1. Ba2InAlO5 in Imma: r²SCAN static dielectric constant κ 15
2. orthorhombic GaS in Pnnm, #58: r²SCAN static dielectric constant κ 10 [measured: GaS (P63/mmc): static permittivity 8.63 (average over crystal directions)]
3. Mg2InVO6 in R3: r²SCAN static dielectric constant κ 19
4. zircon-type HfSiO4, +3% biaxial strain parallel to (001): GGA-PBEsol static dielectric constant κ 13 [measured: unstrained HfSiO4 (I41/amd): static permittivity 9.71 (powder, LCR meter at 1 MHz)]
5. tetragonal Zn4SnSiO8 in I-4, #82: GGA-PBEsol static dielectric constant κ 13
6. tetragonal YSeF in P4/nmm, #129: r2SCAN+D3(BJ) static dielectric constant κ 16
7. monoclinic PtTe2F in C2/m, #12: r2SCAN and r2SCAN+rVV10 static dielectric constant κ 24
8. monoclinic LiCoPO4 in C2/c, #15: r2SCAN+U and HSE06 static dielectric constant κ 9
9. orthorhombic BaMgF4 in Cmc2_1, #36: PBE+D3 static dielectric constant κ 12 [measured: BaMgF4 (Cmc21): static permittivity 10 (film)]
10. rhombohedral Sc2S3 in R-3, #148: r2SCAN+D3(BJ) static dielectric constant κ 18
11. tetragonal CrGeNbO6 in P4_2nm, #102: r2SCAN+U and HSE06 static dielectric constant κ 21
12. orthorhombic ordered Sr0.5Ca0.5Cl2 in Cmmm, #65: GGA-PBEsol static dielectric constant κ 7
13. orthorhombic HfB2O5 in Pbcn, #60: r²SCAN static dielectric constant κ 8
14. cubic LiZrRhSn in F-43m, #216: GGA-PBEsol static dielectric constant κ 29
15. Li2TlAsO4 in I-42m: GGA-PBEsol static dielectric constant κ 13
16. tetragonal K2TeCl4 in I4/mmm, #139: GGA-PBEsol static dielectric constant κ 7
17. monoclinic SnGe2O6 in C2/c, #15: r²SCAN static dielectric constant κ 8
18. triclinic W3TeO12 in P1, #1: r2SCAN+U static dielectric constant κ 149
19. tetragonal InVO4 in I4_1/amd, #141: r2SCAN+D3(BJ)-ATM static dielectric constant κ 20
20. SrMg2SbBi in P3m1: GGA-PBEsol (remark: doubtful) static dielectric constant κ 17
21. tetragonal ordered ZnS0.8Te0.2 in I-4m2, #119: GGA-PBEsol (remark: doubtful) static dielectric constant κ 10
22. Sc3In3Ga2N8 in P2/m: r²SCAN static dielectric constant κ 74
23. triclinic AgB2S4O16 in P-1, #2: r2SCAN and HSE06 static dielectric constant κ 5
24. tetragonal Ag2ScGaSe4 in I-4, #82: r2SCAN and r2SCAN+rVV10 static dielectric constant κ 10